{"formula": "V2HgP4O14 (P-1, Z = 1, diffraction)", "source": "measured", "unit cell volume": "258.2 Å³, or 12.29 Å³ per atom"}
{"formula": "Cr3Ga (Pm-3n, Z = 2, diffraction)", "source": "measured", "unit cell volume": "100.7 Å³, or 12.58 Å³ per atom"}
{"formula": "Ti (P63/mmc, 2 atoms per cell)", "source": "measured", "unit cell volume": "35.57 Å³, or 17.79 Å³ per atom"}
{"formula": "C18H18O6Zn (C2, 86 atoms per cell, 299 K, diffraction)", "source": "measured", "unit cell volume": "858.2 Å³, or 9.98 Å³ per atom"}
{"formula": "BaO (Fm-3m, 8 atoms per cell, powder, X-ray diffraction)", "source": "measured", "unit cell volume": "168.2 Å³, or 21.02 Å³ per atom"}
{"formula": "Zr6Co16Si7 (Th6Mn23 type (G phase), Fm-3m, Z = 4)", "source": "measured", "unit cell volume": "1500 Å³, or 12.93 Å³ per atom"}
{"formula": "Pr2MoO6 (I-4c2, 72 atoms per cell, 295 K, diffraction)", "source": "measured", "unit cell volume": "1028 Å³, or 14.28 Å³ per atom"}
{"formula": "C6H5O4N3 (P-1, 72 atoms per cell, 85 K, diffraction)", "source": "measured", "unit cell volume": "724.7 Å³, or 10.06 Å³ per atom"}
{"formula": "AgC4O3N2H7 (C2221, 136 atoms per cell, 296 K, diffraction)", "source": "measured", "unit cell volume": "1282 Å³, or 9.43 Å³ per atom"}
{"formula": "MoS2 (R3m, hexagonal axes, Z = 3, diffraction)", "source": "measured", "unit cell volume": "159.2 Å³, or 17.68 Å³ per atom"}
{"formula": "CsAlF4 (P-62m, Z = 3, diffraction)", "source": "measured", "unit cell volume": "290.2 Å³, or 16.12 Å³ per atom"}
{"formula": "Yb2S3 (E-type (α-Al2O3 type), R-3c, hexagonal axes, 30 atoms per cell)", "source": "measured", "unit cell volume": "717.4 Å³, or 23.91 Å³ per atom"}
{"formula": "Y2O2Bi (ThCr2Si2 type, I4/mmm, 10 atoms per cell, polycrystal, nominal O content x = 1.6, excess interstitial O, powder XRD Rietveld)", "source": "measured", "unit cell volume": "199 Å³, or 19.90 Å³ per atom"}
{"formula": "Mn3GeN (I4/mcm, 20 atoms per cell, 295 K)", "source": "measured", "unit cell volume": "239.1 Å³, or 11.96 Å³ per atom"}
{"formula": "Na2CdH4S2O10 (P21/c, Z = 2, diffraction)", "source": "measured", "unit cell volume": "412 Å³, or 10.84 Å³ per atom"}
{"formula": "NaGeSbO5 (C2/c, Z = 4, diffraction)", "source": "measured", "unit cell volume": "396.7 Å³, or 12.40 Å³ per atom"}
{"formula": "MgTiO3 (ilmenite, R-3, hexagonal axes, 30 atoms per cell, ceramic, hexagonal setting, X-ray diffraction)", "source": "measured", "unit cell volume": "307.4 Å³, or 10.25 Å³ per atom"}
{"formula": "SbPt (P63/mmc, Z = 2, diffraction)", "source": "measured", "unit cell volume": "80.81 Å³, or 20.20 Å³ per atom"}
{"formula": "SrZn13 (NaZn13 type (D2_3), Fm-3c, Z = 8)", "source": "measured", "unit cell volume": "1825 Å³, or 16.29 Å³ per atom"}
{"formula": "Mo8Ga41 (rhombohedral Mo8Ga41 type, R-3, hexagonal axes, 147 atoms per cell, single crystal, 300 K, hexagonal setting, powder XRD refinement)", "source": "measured", "unit cell volume": "2565 Å³, or 17.45 Å³ per atom"}
{"formula": "SmCo3B2 (P6/mmm, 6 atoms per cell, diffraction)", "source": "measured", "unit cell volume": "67.73 Å³, or 11.29 Å³ per atom"}
{"formula": "ScTe (P63/mmc, 8 atoms per cell, 293 K, diffraction)", "source": "measured", "unit cell volume": "197.7 Å³, or 24.71 Å³ per atom"}
{"formula": "NaFe2O3 (P-3m1, Z = 1, diffraction)", "source": "measured", "unit cell volume": "62.54 Å³, or 10.42 Å³ per atom"}
{"formula": "AgNbO3 (tetragonal P4/mbm, P4/mbm, Z = 2, 733 K)", "source": "measured", "unit cell volume": "123.4 Å³, or 12.34 Å³ per atom"}